Calculated properties

At the DFT-r2SCAN level, Ir4Si5 in P-4c2 shows a ΔH_f of -0.68 eV per atom. At the DFT-PBEsol level, AlRhPt2 in P4/mmm shows a ΔH_f of -0.64 eV per atom. According to DFT-r2SCAN, CaRh5Sb2 in Immm has a ΔH_f of -0.41 eV per atom. According to DFT-PBEsol, Ga5NAs4 in Imm2 has a ΔH_f of -0.24 eV per atom. According to optPBE-vdW, W5MoBa2Se6 in Pm has a ΔH_f of -0.66 eV per atom. According to DFT-r2SCAN, Mn2Co3IrAl2 in P-4m2 has a ΔH_f of -0.47 eV per atom. According to r²SCAN+rVV10, SrSHCl in C2/m has a ΔH_f of -1.72 eV per atom. At the DFT-r2SCAN level, Nb3CaBa4O12 in Im-3m shows a ΔH_f of -3.18 eV per atom. According to DFT-r2SCAN, SeO2 in P42/mbc has a ΔH_f of -0.70 eV per atom. In the lab, SeO2 (P42/mbc) shows a formation enthalpy of -230 kJ/mol (298 K). At the DFT-r2SCAN level, Rh4La2GeP3 in P-4m2 shows a ΔH_f of -1.14 eV per atom. At the DFT-r2SCAN level, In3Cd3As2PSe3 in Cm shows a ΔH_f of -0.56 eV per atom. At the DFT-r2SCAN level, Ir3Fe in I4/mmm shows a ΔH_f of -0.10 eV per atom. At the DFT-r2SCAN level, SrGe2O4 in P-1 shows a ΔH_f of -2.15 eV per atom. At the DFT-r2SCAN level, Mg4Ca2Se3S3 in P2/c ((2,2) superlattice) shows a ΔH_f of -1.81 eV per atom. According to r²SCAN+U, V10Ti3O16 in R-3m has a ΔH_f of -2.53 eV per atom. According to DFT-r2SCAN, AlLiKCsH6 in F-43m has a ΔH_f of -0.31 eV per atom. At the DFT-r2SCAN level, Sn5Si in Imm2 shows a ΔH_f of 0.07 eV per atom. According to DFT-r2SCAN, Hf2SbS in R3m has a ΔH_f of -0.96 eV per atom. At the DFT-PBEsol level, CuRbC2 in P4/mmm shows a ΔH_f of 0.37 eV per atom. At the HSE06+D3(BJ) level, ZnNaCl3 in Cmc21 shows a ΔH_f of -1.64 eV per atom. At the vdW-DF-cx level, PtS2 in P-3m1 shows a ΔH_f of -0.41 eV per atom. In experiments on PtS2 (P-3m1), the formation enthalpy is -109.16 kJ/mol, or -0.37714 eV/atom (298 K). At the WC level, Ga2CdSe4 in P-42m shows a ΔH_f of -0.58 eV per atom. According to r²SCAN+rVV10, Sr3CaSe4 in P4/mmm has a ΔH_f of -2.36 eV per atom. At the r²SCAN-L level, V3TaC4 in Pm-3m shows a ΔH_f of -0.55 eV per atom. At the DFT-r2SCAN level, Sc2Si2O7 in P21/c shows a ΔH_f of -3.44 eV per atom. According to DFT-r2SCAN, Sr3Mg2Au4 in C2/m has a ΔH_f of -0.70 eV per atom. At the DFT-r2SCAN level, ZnSiO3 in Pbca shows a ΔH_f of -2.46 eV per atom. When ZnSiO3 (Pbca) is measured, the formation enthalpy is -1232 kJ/mol, or -2.554 eV/atom (orthorhombic). At the SevenNet-0 (machine-learned potential) level, NiNbTa in Ima2 shows a ΔH_f of -0.24 eV per atom. According to PET-OMat-S (machine-learned potential), Mo2Nb3HfGe4 in Amm2 has a ΔH_f of -0.36 eV per atom. According to r²SCAN+U, HfCoSr2O6 in Fm-3m has a ΔH_f of -2.80 eV per atom. According to revTPSS, RhCoZr4 in P4/mmm ((1,1) superlattice) (remark: doubtful: it includes the strain energy of another functional's geometry) has a ΔH_f of -0.35 eV per atom. At the DFT-r2SCAN level, GaIr in C2/m shows a ΔH_f of -0.38 eV per atom. As measured, GaIr (Pm-3m) has a formation enthalpy of -86.6 kJ/mol (by direct synthesis calorimetry).